In the lab, Th2N2Te (I4/mmm) shows a volume of 21.81 Å³/atom (diffraction).
Q: What does r2SCAN meta-GGA give for Th2N2Te (I4/mmm)?
A: The volume is 22.2 Å³ per atom.

Q: What does r2SCAN meta-GGA give for Pd$_{3}$Au$_{2}$Bi$_{2}$ (No. 12)?
A: The mean interband ε2 from 800 to 2500 nm is 35.

Task: estimate the r2SCAN+D3(BJ) result for HgO (P3221) (+2.4% uniaxial strain along [0001]).
Answer: lowest optical phonon at the zone centre (negative if imaginary) 37.35 cm⁻¹

Q: What does r2SCAN meta-GGA give for Na$_{4}$ZnO$_{3}$ (No. 9)?
A: The electron mass (normal to the bc plane) is 0.38 m_e, the electron mass (along b) is 0.40 m_e and the electron mass (along c) is 0.41 m_e.

Q: What does r2SCAN meta-GGA give for LiEu$_{2}$IrO$_{6}$ (011) (No. 14) (half a plane of Li termination above O)?
A: The mean surface energy is 0.98 J/m² and the mean tensile surface stress averaged over directions is 0.0 N/m.

Q: What does r2SCAN meta-GGA give for YNb4N6 (Cmcm)?
A: The field gradient Vzz (Y) is 6.88 ×10²¹ V/m² and the field gradient's asymmetry (Y) is 0.51.

Task: estimate the r2SCAN+rVV10 result for Fr$_{2}$NaDyI$_{6}$ (No. 225).
Answer: distance to the next valence band 0.00 eV

Task: estimate the r2SCAN meta-GGA result for Ba$_{3}$AlHO$_{4}$ (No. 62) (at a temperature of 300 K).
Answer: frequency below which heat is carried (50%) 41 cm-1 and frequency below which heat is carried (90%) 132 cm-1

Task: estimate the r2SCAN meta-GGA result for the (010) surface of WGa2 (Cmcm).
Answer: work function 4.31 eV

Task: estimate the r2SCAN meta-GGA result for Sc$_{3}$CuGa$_{3}$ (No. 12).
Answer: resistivity times mean free path along worst axis 34.5 ×10⁻¹⁶ Ω m²

Task: estimate the HSE06 hybrid DFT result for a vacancy on the Si sublattice in ZrSiO$_{4}$ (No. 141) (remark: v_Si can rearrange into a lower defect; shallow levels aren't counted).
Answer: lowest stable charge -4 e

Q: What does DFT (PBEsol) give for AgTlSe$_{2}$O$_{8}$ (No. 12)?
A: The computed band gap is 0.00 eV.